crystal & symmetry & system & method & remark & result & expt. \\
\hline
rhombohedral trinickel diselenide & - & - & DFT-r2SCAN & - & bulk resistivity times mean free path along the axis where the product is largest 18.4 ×10⁻¹⁶ Ω m² & - \\
polar orthorhombic hafnia & Pca2_1, orthorhombic & F substitutional on O complexed with a Si substitutional on Hf & DFT-r2SCAN & - & binding energy Eb (positive = bound) for (F_O–Si_Hf)^1+ from F_O^1+ + Si_Hf^0 0.70 eV; binding energy Eb (positive = bound) for (F_O–Si_Hf)^1- from F_O^1+ + Si_Hf^2- 0.71 eV & - \\
Y6NiSn2 & P-62m, hexagonal & - & DFT-r2SCAN & - & logarithmic derivative of the magnetic moment with respect to volume -0.26; bulk modulus 61.9 GPa & - \\
Ti3VC4 & Cmmm, orthorhombic & - & DFT-r2SCAN & - & ∂Pa/∂T at constant strain at 300 K 5.4 MPa/K; thermal pressure coefficient along the b axis at 300 K 5.8 MPa/K; ∂Pc/∂T at constant strain at 300 K 5.3 MPa/K & - \\
Ti3Au2Al & P4/mmm, tetragonal & - & DFT-r2SCAN & - & m(Al) -0.04 μ_B & - \\
zinc-blende cuprous bromide & - & - & DFT (LDA) & without LO-TO splitting & maximum zone-center phonon frequency (no LO-TO splitting) 159 cm-1 & highest zone-centre phonon 138 cm⁻¹ (single crystal, 80 K, Raman) \\
GaAlBN3 & P2_1, monoclinic & neutral Ga vacancy, 36 atoms per supercell & DFT-PBEsol & doubtful: the cell isn't fully relaxed & theoretical maximum bandgap in the neighbourhood of the Fermi energy 3.241 eV; theoretical gap between the highest occupied and lowest unoccupied levels 0.000 eV & - \\
Ba3ScRu2O9 & P-3m1, trigonal & - & PBEsol+DMFT & - & theoretical band-gap energy 0.00 eV & - \\
Sc3Al & Immm & - & DFT-r2SCAN & - & mean imaginary part of the interband dielectric function from 800 to 2500 nm 30 & - \\
CuAu-type InMg & - & - & DFT-PBEsol & - & N(E) within ~0.2 eV of EF 0.390 states/eV per atom; orientationally averaged unscreened plasma frequency 9.632 eV; ab-plane unscreened plasma frequency 9.847 eV; Drude ħω_p (c-axis component) 9.186 eV; mean ρ0 × λ over crystal directions 7.771 10⁻¹⁶ Ω m²; basal-plane ρλ 7.525 10⁻¹⁶ Ω m² & - \\
BaCuSn2 & Cmcm, orthorhombic & - & DFT-r2SCAN & - & plasma frequency 3.86 eV; √⟨v_F²⟩ 7.19 ×10⁵ m/s; interconnect figure of merit ρλ 24.4 ×10⁻¹⁶ Ω m²; smallest intraband plasma frequency 1.71 eV; maximum plasma frequency 5.17 eV; best-axis ρλ 13.6 ×10⁻¹⁶ Ω m² & - \\
ordered SrBr1.6Cl0.4 & P4/n, tetragonal & - & DFT-HSE06 & - & theoretical Eg (direct) 5.80 eV; theoretical band gap in the presence of spin-orbit coupling 5.66 eV; theoretical smallest direct gap including spin–orbit coupling (SOC) 5.66 eV & - \\